Measured properties

By experiment, one obtains for C8H24F6N2Tc (R-3, hexagonal axes, Z = 3, 200 K, diffraction) a conventional cell volume of 1108 Å³.

Measurements on CdC4N8H6S2 (P21/c, Z = 2, 295 K, diffraction) yield a conventional cell volume of 478.9 Å³.

By experiment, one obtains for MgFe2O4 (spinel, Fd-3m, 56 atoms per cell) a conventional cell volume of 584.1 Å³.

Measurements on Gd3Zn11 (Immm, 28 atoms per cell, diffraction) yield a conventional cell volume of 510.9 Å³.

By experiment, one obtains for MgMoN2 (P63/mmc, 8 atoms per cell, powder XRD) a conventional cell volume of 77.41 Å³.

By experiment, one obtains for FeS2 (pyrite, Pa-3, Z = 4, polycrystal, natural mineral in ore, XRD Rietveld refinement) a conventional cell volume of 160 Å³.

Measurements on Sr2GaSbO6 (cubic, Fm-3m, 40 atoms per cell) yield a conventional cell volume of 491.5 Å³.

Measurements on NdScO3 (orthorhombic perovskite, Pnma, 20 atoms per cell, Pnma setting, powder X-ray diffraction) yield a conventional cell volume of 257.8 Å³.

By experiment, one obtains for KNbO3 (tetragonal, P4mm, 5 atoms per cell, phase above 224 C) a conventional cell volume of 64.93 Å³.

By experiment, one obtains for NiN4H6O6 (Pca21, Z = 4, 293 K, diffraction) a conventional cell volume of 625.5 Å³.

By experiment, one obtains for Co2FeAl (Fm-3m, Z = 4, 298 K) a conventional cell volume of 188.1 Å³.

Measurements on Zn2CoP2H8O12 (Pnma, Z = 4, 293 K, diffraction) yield a conventional cell volume of 969.6 Å³.

By experiment, one obtains for Ba3SiS5 (Pnma, 36 atoms per cell, diffraction) a conventional cell volume of 987.7 Å³.

By experiment, one obtains for AgAu2F8 (P21/c, 22 atoms per cell, diffraction) a conventional cell volume of 316.3 Å³.

Measurements on LiH6ClO7 (P63mc, 30 atoms per cell, diffraction) yield a conventional cell volume of 281.5 Å³.

By experiment, one obtains for BaSbAu (P63/mmc, Z = 2, synchrotron powder X-ray diffraction) a conventional cell volume of 182.2 Å³.

Measurements on ZnFe2O4 (spinel, Fd-3m, 56 atoms per cell) yield a conventional cell volume of 596.1 Å³.

By experiment, one obtains for Si3N4 (β, P63/m, 14 atoms per cell) a conventional cell volume of 145.9 Å³.

By experiment, one obtains for NaTlO2 (α-NaFeO2 type, R-3m, hexagonal axes, 12 atoms per cell) a conventional cell volume of 160.6 Å³.

Measurements on Te (hexagonal, P3121, 3 atoms per cell) yield a conventional cell volume of 101.2 Å³.

By experiment, one obtains for ZnCr2S4 (kalininite, Fd-3m, 56 atoms per cell) a conventional cell volume of 992.2 Å³.

By experiment, one obtains for Ni2GeO4 (spinel, Fd-3m, Z = 8) a conventional cell volume of 554.6 Å³.

Measurements on CdPtF6 (LiSbF6 type, R-3, hexagonal axes, Z = 3, powder) yield a conventional cell volume of 331.9 Å³.

Measurements on PC6F15 (R-3, hexagonal axes, Z = 6, 100 K, diffraction) yield a conventional cell volume of 1696 Å³.

Measurements on C8H8Br2N2OSTe (P-1, 46 atoms per cell, 173 K, diffraction) yield a conventional cell volume of 606.8 Å³.

Measurements on ZrV2 (Fd-3m, Z = 8, diffraction) yield a conventional cell volume of 408.4 Å³.

Measurements on Co21V2B6 (Cr23C6 type (tau), Fm-3m, 116 atoms per cell) yield a conventional cell volume of 1153 Å³.

Measurements on ZnO (wurtzite, P63mc, Z = 2, synchrotron powder XRD) yield a conventional cell volume of 47.64 Å³.

By experiment, one obtains for Nb3SiTe6 (Pnma, Z = 4, diffraction) a conventional cell volume of 1019 Å³.

Measurements on Bi2O3 (β, P-421c, Z = 4, metastable phase) yield a conventional cell volume of 337.6 Å³.

By experiment, one obtains for Mo3C2 (hP10, P63/mmc, 10 atoms per cell) a conventional cell volume of 114.9 Å³.

Measurements on Na6Mg2(SO4)(CO3)4 (tychite, Fd-3, 232 atoms per cell) yield a conventional cell volume of 2686 Å³.